DFT results

| Crystal | Symmetry | Case | Method | Remark | Result | lab value |
|---|---|---|---|---|---|---|
| Y3PdAg2 | P4/mmm | under an applied pressure of 0.5 GPa | DFT-HSE06 | without LO-TO splitting | highest Γ-point phonon frequency 157 cm^-1 | - |
| InSiP3 | Pnma | C at the P position, 4c site (0.13, 0.25, 0.1), most favorable growth conditions for this defect | r2SCAN with HSE06 band edges | - | E_form at the VBM (q = 0) 2.08 eV; E_form at the VBM (q = -1) 2.09 eV | - |
| Ba5Pd2Ga | I4/mcm | - | DFT-r2SCAN | - | Pd–Pd nearest-neighbor distance 2.82 angstrom; shortest Ba–Pd distance 3.37 angstrom; shortest Ba–Ga distance 3.64 angstrom | - |
| ordered RhIn0.25Ga0.75 | I4/mmm | - | DFT-r2SCAN | - | 4d-projected local density of states at the Fermi level per eV per rhodium atom 0.44; 5s-projected local density of states at the Fermi level per eV per indium atom 0.029; 5p-projected local density of states at the Fermi level per eV per indium atom 0.17; 4s-projected local density of states at the Fermi level per eV per gallium atom 0.047; 4p-projected local density of states at the Fermi level per eV per gallium atom 0.15 | - |
| tetragonal SnTiO3 | - | - | AM05 | - | B0 70 GPa | SnTiO3 (R-3): bulk modulus = 23 GPa (synchrotron powder diffraction in a diamond anvil cell to 19 GPa) |
| RbYIn2Br6 | R3 | - | vdW-DF-cx | - | hole effective mass (harmonic mean over directions) 1.401 m_0 | - |
| Ba3La7Cr7Ti3O30 | P1 | - | r2SCAN+U | - | energy above the hull (EAH) 8 meV atom⁻¹; calculated density 6.53 g/cm^3 | - |
| Sr3Al2O3(BO3)2 | P-3m1 | - | DD-r2SCANH with spin-orbit coupling | - | calculated energy gap 6.50 eV | - |
| Tl3MnCl5 | I4/mcm | - | r2SCAN+U+rVV10 | - | centre of gravity of the occupied Cl 3p states with respect to the top of the valence band -2.26 eV | - |
| CaNiPd3O8 | R-3m | - | r2SCAN+U | - | energy above the hull (EAH) 1 meV atom⁻¹; calculated density 5.20 g/cm^3 | - |
| Ca8PtIn2(001) | C2/m | 20.2 Å slab | DFT-HSE06 | - | calculated energy gap 0.00 eV | - |
| YbNi2F8 | C2 | - | DFT-HSE06 | - | size of the largest magnetic moment inside any nickel atomic sphere 1.74 Bohr magnetons; size of the largest magnetic moment inside any ytterbium atomic sphere 0.98 Bohr magnetons | - |
| P2_1/c La2SiO5(100)/Im-3m Ta(100) | - | - | r2SCAN+rVV10 | carriers leaked into the film; an idealized interface; this method failed its lab check | inverse interfacial capacitance density at fixed ionic positions -3.1 m²/F; excess equivalent oxide thickness Δteq at fixed ionic positions -1.1 angstrom | - |
| Nb3FeRu2 | Cmmm | - | DFT-r2SCAN | - | mean Bader charge on niobium atoms 1.00 e; mean Bader charge on iron atoms -0.52 e; mean Bader charge on ruthenium atoms -1.23 e | - |
| CuBi2MnO6 | C2/m | - | DFT-PBEsol | not the ground state | maximum spin magnetic moment on a single atom 2.487 Bohr magnetons | - |
| B20 RuGe | P213 | - | GLLB-SC | - | calculated minimum direct gap minus fundamental gap from GLLB-SC 0.14 eV | - |
| Immm V3B4(001)/P6_3/m Si3N4(10-10) | - | - | r2SCAN+rVV10 | this method failed a lab check: work of separation | W_sep 3.67 J/m^2 | - |
| CsNdMgTe3 | Cmcm | - | r2SCAN+rVV10 | - | E_form -1.47 eV atom⁻¹ | - |
| Hf2Au | I4/mmm | - | DFT-r2SCAN | - | shear modulus 65 GPa; Young's modulus 170 GPa | - |
| Ba2Cu2CoO2S2 | I4/mmm | (105) surface, ending in half a plane of O over Cu, from the bulk band edges | DFT-r2SCAN | - | surface EA 2.65 eV | - |
| LaPdGaAl2 | Imm2 | - | DFT-r2SCAN | - | mean Bader charge on lanthanum atoms 1.47 e; mean Bader charge on palladium atoms -2.09 e; mean Bader charge on gallium atoms -0.48 e; mean Bader charge on aluminum atoms 0.55 e | - |
| Y2AgAl3 | Cm | - | DFT-r2SCAN | - | DOS at EF 0.46 per eV per atom | - |
| LiCa3OsO6 | R-3c | - | HSE06+D3 | - | E_form -2.45 eV atom⁻¹ | - |
| HoSCl | Pmmn | under an applied pressure of 8 GPa | LDA (VWN) | - | maximum spin magnetic moment on a single atom 3.752 Bohr magnetons | - |
| Ca2TaVO6 | P2_1/c | - | DFT-HSE06 | - | size of the largest magnetic moment inside any vanadium atomic sphere 1.51 Bohr magnetons | - |
| Sr2B5O9(OH)·H2O | P1 | missing O atom, Wyckoff site 1a, x = 0.44, y = 0.85, z = 0.92 | r2SCAN with HSE06 band edges | further charges may be stable | (+2/0) thermodynamic transition level above the valence band edge 3.84 eV; (+2/0) thermodynamic transition level below the conduction band edge 3.11 eV | - |
| Y3NiGa5 | P-62m | - | DFT-r2SCAN | metallic, and in good metals electrons carry most of the heat | bulk/shear modulus ratio 1.40; longitudinal elastic wave velocity (vl) 5.22 km/s; transverse speed of sound 3.16 km/s; average speed of sound 3.49 km/s; Debye temperature TD 389 K; minimum phonon thermal conductivity 0.90 W/mK | - |
| glassy ZrO2–TiO2–HfO2–Al2O3 (46 mol% ZrO2, 31 mol% TiO2, 16 mol% HfO2, 7 mol% Al2O3) | - | - | r2SCAN with HSE06's shift | a learned potential made the glass | calculated optical gap E_opt from Tauc extrapolation 4.304 eV; refractive index (633 nm) 2.218 | - |
| Cs2Li4BiSb | Pmm2 | - | r2SCAN+rVV10 shifted to the HSE06 gap | - | refractive index na at 589 nm 3.03; refractive index along the b axis at 589 nm 3.26; refractive index nc at 589 nm 3.34 | - |
| Ge2VO6 | C2/c | - | PBEsol+DMFT at 600 K | - | magnetic-ion share of the DMFT DOS at the gap edge where that share is smaller (0 if gapless or if a wide band sets the gap) 79 % | - |
| Hf3NbCo8 | R3m | - | DFT-r2SCAN | - | largest atomic magnetic moment 1.45 Bohr magnetons; magnetisation μ0M 0.67 T; magnitude of the spin polarisation P at the Fermi energy 29 %; energetic preference for ferromagnetism over the lowest-lying alternative ordering 11 meV per magnetic atom | - |
| C2N2Te | Cmce | - | r2SCAN+D3(BJ) | - | V/N 21.8 Å³ per atom | - |